According to r²SCAN+rVV10, AuCu3-type ThSn3 (Pm-3m) has an energy of formation of -0.47 eV per atom.
At the r2SCAN level, ZnZrN2 (Pna2_1, No. 33) shows a density of 5.66 g/cm³, an energy above competing phases of 59 meV/atom and a cohesive energy of 5.25 eV/atom.
In the lab, TiSb (P63/mmc) shows a formation enthalpy of -127 kJ/mol (at 298 K, by direct synthesis calorimetry). At the r²SCAN+rVV10 level, NiAs-type titanium monoantimonide shows an energy of formation of -0.58 eV per atom.
At the r2SCAN level, HfZrTc (I4mm, No. 107) (remark: the magnetic order is undecided) shows a net moment of 0.00 μB per atom.
According to PBEsol, HfNiSi (F-43m) (remark: doubtful) has a mean electronic relative permittivity of 19.63, a mean lattice thermal conductivity at 300 K of 32.02 W/(m K), a mean lattice thermal conductivity at 300 K with a single isotope of each element of 32.53 W/(m K) and a long-wavelength refractive index (mean over directions) of 4.431.
Experimentally, TiTe3O8 (winstanleyite, Ia-3) has a density of 5.57 g/cm³ (measured specific gravity). At the HSE06 level, titanium tellurite (Ia-3, No. 206) (NM calculation) shows a calculated least direct gap of 4.18 eV and a density of 5.39 g/cm³.
According to r²SCAN+rVV10, Rb2PdC2 (Pbcn, No. 60) has an energy of formation of -0.01 eV per atom.
According to r2SCAN, calcium silicofluoride (R-3, No. 148) has a static permittivity of 4.6.
At the HSE06 level, LuBiF6 (P312, No. 149) shows an energy of formation of -3.29 eV per atom.
According to VASP (PBE+U), Ge incorporated into Al11Ga25N36 has a level above the valence edge of 1.920 eV, a DLTS peak temperature of 1920 K, a luminescence energy of 1.66 eV and a radiative electron capture coefficient of 0.174 10⁻¹³ cm³/s.
At the PBEsol level, marcasite-type ruthenium ditelluride (Pnnm, No. 58) shows an elastic Debye temperature of 339.0 K.
According to r2SCAN, SrCaRu2O6 (I-42m, No. 121) (+1% [100] uniaxial strain) has a lattice constant c of 7.619 Å, a density of 5.966 g/cm³, a mean distance to the nearest neighbour of 2.059 Å, a shortest distance from Sr to its first shell of neighbours of 2.500 Å, a longest distance from Sr to its first shell of neighbours of 3.036 Å and a mean transverse strain of -0.318 %.
At the r²SCAN+rVV10 level, BaHfS3 (Pnma) shows a net moment of 0.00 μB per atom.
Experiment gives AgCl (Fm-3m) a Young's modulus of 20 GPa. Experiment gives AgCl (rock salt, Fm-3m) a shear modulus of 8.1 GPa (300 K, Hill average of single-crystal constants, ultrasonic pulse), a Poisson's ratio of 0.415 (293 K, Hill average of single-crystal constants, ultrasonic pulse), a longitudinal speed of sound of 3.132 km/s (293 K, Hill average of single-crystal constants, ultrasonic pulse) and a transverse speed of sound of 1.194 km/s (295 K, Hill average of single-crystal elastic constants, ultrasonic pulse). According to PBEsol, AgCl (P63mc) has a shear modulus (Hill average) of 2.42 GPa, a Young's modulus (Hill average) of 7.10 GPa, an energy relative to the rocksalt structure of 16.66 meV/atom, a Poisson's ratio (Hill average) of 0.469, a longitudinal speed of sound in a polycrystal of 2.995 km/s and a transverse speed of sound in a polycrystal of 0.720 km/s.
At the PBE+D3(BJ) level, a free-standing 2D crystal of BiSbSe2Te (C2/m, No. 12) (number of layers: 2) shows a cleavage energy of 0.42 J/m².
At the HSE06@PBE level, Ga4TeSe3 (P3m1) (at 1 GPa) shows a calculated band gap of 1.08 eV.